Values from experiment

Sr3PbO (cubic antiperovskite, Pm-3m, Z = 1) was studied experimentally, and its volume of the unit cell equals 136.7 Å³.
As measured, Na2Cu2Si4O11 (P-1, 19 atoms per cell, 298 K, diffraction) is found to have a volume of the unit cell of 258.9 Å³.
As measured, MoSe2Cl12 (Fdd2, 120 atoms per cell, diffraction) is found to have a volume of the unit cell of 3141 Å³.
As measured, Rh3Ta (L1_2, Pm-3m, Z = 1) is found to have a volume of the unit cell of 57.51 Å³.
Ba2FeReO6 (Fm-3m, 40 atoms per cell) was studied experimentally, and its volume of the unit cell equals 521.7 Å³.
As measured, CdCr2Se4 (spinel, Fd-3m, Z = 8) is found to have a volume of the unit cell of 1241 Å³.
Ag2F (CdI2 type, P-3m1, 3 atoms per cell) was studied experimentally, and its volume of the unit cell equals 44.37 Å³.
Nb5Te4 (I4/m, Z = 2, diffraction) was studied experimentally, and its volume of the unit cell equals 389.3 Å³.
As measured, Ge8Pd21 (Pt8Al21 type, I41/a, 116 atoms per cell) is found to have a volume of the unit cell of 1713 Å³.
As measured, Li8TeN2 (I41md, Z = 4, powder, X-ray and neutron diffraction) is found to have a volume of the unit cell of 535.6 Å³.
C10H7BrClNO (P-1, Z = 2, 291 K, diffraction) was studied experimentally, and its volume of the unit cell equals 513.1 Å³.
As measured, ZnSiP2 (chalcopyrite, I-42d, 16 atoms per cell, single crystal X-ray diffraction) is found to have a volume of the unit cell of 304.6 Å³.
CsAuCl3 (Fm-3m, Z = 8, diffraction) was studied experimentally, and its volume of the unit cell equals 1144 Å³.
As measured, Ca2MnO4 (K2MgF4 type, I4/mmm, 14 atoms per cell) is found to have a volume of the unit cell of 162.7 Å³.
As measured, SnI4 (D1_1 (SnI4 type), Pa-3, Z = 8) is found to have a volume of the unit cell of 1829 Å³.
As measured, C12H10CuN12 (P-1, 35 atoms per cell, 293 K, diffraction) is found to have a volume of the unit cell of 382.2 Å³.